Co2Ni3Ir (Cmmm) | r2SCAN | states at the Fermi level per eV per atom of its element (Co 3d): 0.51 | states at the Fermi level per eV per atom of its element (Ni 3d): 0.45 | states at the Fermi level per eV per atom of its element (Ir 5d): 0.60
Cu2WO4 (C2) | r2SCAN | density: 7.06 g/cm³ | energy above competing phases: 30 meV/atom | cohesive energy: 5.39 eV/atom
Ag2PdF6 (P-31m) | r2SCAN | shear modulus: 11.0 GPa | Young's modulus: 31.4 GPa | Poisson ratio: 0.43 | density: 5.68 g/cm³ | hydrostatic bulk modulus: 76.4 GPa | universal anisotropy index: 5.1
AlCr2TiN4 (P4/mmm) | r2SCAN | energy of formation: -1.24 eV per atom
NaZn13-type LaCo13 | r2SCAN | absorption of a small sphere in water (400 to 700 nm): 12 μm²/μm³ | absorption of a small sphere in water (700 to 1350 nm): 4.6 μm²/μm³
K2SnSi3O9 (R3) | r2SCAN | electrons per atom (filled shells, Si 3p): 0.9 | band centre from the valence band top (filled shells, Si 3p): -4.06 eV | electrons per atom (filled shells, O 2p): 5.2 | band centre from the valence band top (filled shells, O 2p): -2.27 eV
Bi2S2Se (R-3m) | rVV10 | lowest optical phonon at the zone centre (negative if imaginary): 41.48 cm⁻¹
MgZrSe3 (P21/m) | r²SCAN+rVV10 | energy of formation: -1.52 eV per atom
Sr2CaPd4Bi3 (P-4m2) | r²SCAN+rVV10 | resistivity times mean free path along worst axis: 44.0 ×10⁻¹⁶ Ω m²
SrRh2Se4 (P2/c) | r2SCAN | density: 6.40 g/cm³ | energy above competing phases: 43 meV/atom | cohesive energy: 4.26 eV/atom | states at Fermi level: 0.03 per eV per atom
Fe2IrCu (Cmmm) | r2SCAN | energy of formation: -0.04 eV per atom
Sr2Ag4ZnAl3 (P-4m2) | r2SCAN | permittivity at 633 nm (ε1): -14 | permittivity at 633 nm (ε2): 14
rock-salt NiO | a learned potential, quasi-harmonic to first order, on a structure that the potential relaxed and DFT didn't | mean linear thermal expansion at 300 K by a learned potential: 9.4 10⁻⁶/K | mean linear thermal expansion from 300 to 1000 K by a learned potential: 11.1 10⁻⁶/K | mean Grüneisen parameter at 300 K by a learned potential: 1.61 | thermal pressure coefficient at 300 K by a learned potential: 5.94 MPa/K | thermal expansion along a at 300 K by a learned potential: 9.4 10⁻⁶/K | thermal expansion along b at 300 K by a learned potential: 9.4 10⁻⁶/K [measured: linear thermal expansion coefficient 12.28 10⁻⁶/K (305 K); NiO (trigonal, R-3m): Grüneisen parameter 1.391 (single crystal, 296 K, ultrasonic pulse)]
CaPbHf2O6 (Imm2) | PBEsol | lowest optical phonon at the zone centre (negative if imaginary): -46.67 cm⁻¹ | mean electronic relative permittivity: 5.435 | long-wavelength refractive index (mean over directions): 2.331
P42/mnm MgSb2O6(100) covered by Fddd TiSi2(111) | r²SCAN+rVV10 with HSE06 band edges (remark: this method failed a lab check: a barrier's change between two metals on one substrate) | electron barrier: -0.24 eV | hole barrier: 3.51 eV
Sc3BO6 (Pnma) | r²SCAN+rVV10 | net moment: 0.00 μB per atom